DFT results

Compound & Space group & Case & Method & V/N [Å3/atom] & experiment \\
\hline
Cu$_{2}$Zn$_{0.5}$Mn$_{0.5}$SiS$_{4}$ & Pmn2$_{1}$ & configurationally random alloy & r2SCAN meta-GGA & 18 & - \\
VNiPd & C2/m & - & r2SCAN meta-GGA & 13 & - \\
W2Ge & P21/m & - & r2SCAN meta-GGA & 18 & - \\
MoPt3 & I4/mmm & - & HSE06 hybrid DFT & 15 & - \\
monoclinic C$_{10}$H$_{10}$N$_{2}$O$_{2}$S & Cc & - & r²SCAN+rVV10 & 10 & - \\
tetragonal B$_{2}$Mn$_{2}$Rh$_{5}$Si & P4/mbm & - & r2SCAN meta-GGA & 12 & - \\
cubic BHf$_{4}$N$_{3}$ & Pm$\bar{3}$m & - & r2SCAN meta-GGA & 12 & - \\
tetragonal AuCuLiPSe$_{4}$ & I$\bar{4}$ & - & HSE06 hybrid DFT & 22 & - \\
coloradoite (mercury(II) telluride) & - & - & r2SCAN meta-GGA & 35 & volume = 33.85 Å³/atom (diffraction) \\
monoclinic magnesium tetraphosphide & P2$_{1}$/c & - & TPSS & 20 & volume = 19.46 Å³/atom (diffraction) \\
orthorhombic Ag$_{2}$S$_{2}$Se$_{2}$SiZn & Fmm2 & - & DFT (PBEsol) & 22 & - \\
orthorhombic GaMgZn$_{14}$ & Amm2 & - & r2SCAN meta-GGA & 15 & - \\